r2SCAN gives Na2MoO4 [Fd-3m] (at 300 K) a lattice thermal conductivity of 2.8 W/(m K), an isotope-pure lattice thermal conductivity (LTC) of 2.8 W/(m K), a lattice thermal conductivity at a crystallite size of 100 nm of 2.3 W/(m K), a lattice thermal diffusivity (D_lat) of 1.1 mm²/s, a constant-volume heat capacity of 2.43 MJ/(m³ K) and a Cv-weighted anharmonic phonon linewidth as % of frequency of 2.9.
r2SCAN+rVV10 gives FeNbTe3 [P21/m] (at 600 K) a lattice thermal conductivity of 2.1 W/(m K), an isotope-pure lattice thermal conductivity (LTC) of 2.1 W/(m K), a lattice thermal conductivity at a crystallite size of 100 nm of 1.6 W/(m K), a lattice thermal diffusivity (D_lat) of 1.4 mm²/s, a constant-volume heat capacity of 1.53 MJ/(m³ K) and a Cv-weighted anharmonic phonon linewidth as % of frequency of 2.6.
When LiAlO2 (P41212) is measured, the thermal conductivity is 13.5 W/(m K) (300 K, experimental value quoted from Ortiz et al.). r2SCAN predicts that α-lithium aluminium oxide (calculated at 300 K) has a κL,a of 30 W/(m K), a phonon thermal conductivity along b of 30 W/(m K) and a c-axis phonon thermal conductivity kph of 11 W/(m K).
r2SCAN gives hafnium(IV) oxide [Pbca, No. 61] (calculated at 600 K) a lattice thermal conductivity of 5.4 W/(m K), an isotope-pure lattice thermal conductivity (LTC) of 5.4 W/(m K), a lattice thermal conductivity at a crystallite size of 100 nm of 4.4 W/(m K), a lattice thermal diffusivity (D_lat) of 1.6 mm²/s, a constant-volume heat capacity of 3.31 MJ/(m³ K) and a Cv-weighted anharmonic phonon linewidth as % of frequency of 3.4.
r2SCAN predicts that Ba2Bi2O7 [Imma, No. 74] (calculated at 600 K) has a lattice thermal conductivity of 1.6 W/(m K), an isotope-pure lattice thermal conductivity (LTC) of 1.6 W/(m K), a lattice thermal conductivity at a crystallite size of 100 nm of 1.4 W/(m K), a lattice thermal diffusivity (D_lat) of 0.67 mm²/s, a constant-volume heat capacity of 2.40 MJ/(m³ K) and a Cv-weighted anharmonic phonon linewidth as % of frequency of 7.1.
r2SCAN+rVV10 gives Bi2Sn2Te5 [P-3m1, No. 164] (calculated at 300 K) a lattice thermal conductivity of 1.4 W/(m K), an isotope-pure lattice thermal conductivity (LTC) of 1.5 W/(m K), a lattice thermal conductivity at a crystallite size of 100 nm of 1.2 W/(m K), a lattice thermal diffusivity (D_lat) of 1.2 mm²/s, a constant-volume heat capacity of 1.20 MJ/(m³ K) and a Cv-weighted anharmonic phonon linewidth as % of frequency of 1.8.